Calculated properties

| Compound | Symmetry | Case | experiment | Functional | Remark | Average volume per atom [Å³/atom] |
|---|---|---|---|---|---|---|
| β-arsenic telluride | - | - | As2Te3 (C2/m): volume 28.45 Å³/atom (diffraction) | r2SCAN+rVV10 | - | 28.3 |
| Ba2CuAgSb2 | #187 | - | - | r2SCAN meta-GGA | - | 30.7 |
| NbCo6Ti5 | #65 | under an applied pressure of 4 GPa | - | r2SCAN meta-GGA | - | 13.2 |
| Ba3Pd3Sn2 | #62 | - | - | r2SCAN meta-GGA | - | 30.1 |
| La2PtCuGe2 | #187 | - | - | DFT-LDA | - | 21.4 |
| FeTi3S6 | #148 | - | - | r2SCAN meta-GGA | - | 17.6 |
| Ag4InGa | #12 | (2+2) SL | - | r2SCAN meta-GGA | - | 17.9 |
| MoCr3Al2C2 | #156 | - | - | MS-PBEl | - | 11.6 |
| MgY2HfO6 | R-3 | - | - | HSE06 hybrid DFT | - | 12.6 |
| Na2SrGeS4 | R3c | - | volume 23.15 Å³/atom (296 K, diffraction) | r2SCAN0 | - | 23.2 |
| MgTiCoNi | F-43m | - | - | r2SCAN meta-GGA | - | 13.4 |
| Bi8AuAsCl9 | P21/c | - | - | r2SCAN+rVV10 | - | 28.3 |
| MgHg3SeSTe2 | #8 | - | - | MS-B86bl | - | 30.9 |
| NaCdIrH6 | #216 | under an applied pressure of 7.5 GPa | - | HISS+SOC | - | 8.4 |
| ZrAg3 | P63/mmc | - | - | PET-MAD-S 1.6 (machine-learned potential) | - | 18.7 |
| MnFeSe2 | #115 | - | - | rev-vdW-DF2 | - | 18.1 |
| BaSrLaTaO6 | #146 | - | - | DFT-LDA | - | 15.1 |
| Cd2MgHg2ZnS6 | Cm | -2% biaxial strain in the (001) plane | - | PET-OMAD-S (machine-learned potential) | - | 23.1 |
| Fr2MgSe2 | #72 | - | - | r2SCAN+rVV10 | - | 38.1 |
| Ni6GeSi2 | #174 | - | - | SevenNet-l3i5 (machine-learned potential) | doubtful: it relaxed to a cell whose proportions differ from the given one's by over 8% | 11.5 |
| HgMgZn2SeTe3 | #6 | - | - | r2SCAN+D4+SOC | - | 29.4 |
| Zr3Ir2Cu | #65 | - | - | r2SCAN meta-GGA | - | 17.7 |
| LaRuGa | #12 | - | - | r2SCAN meta-GGA | - | 21.8 |
| TaV3B4 | #2 | - | - | DFT (PBEsol) | - | 9.5 |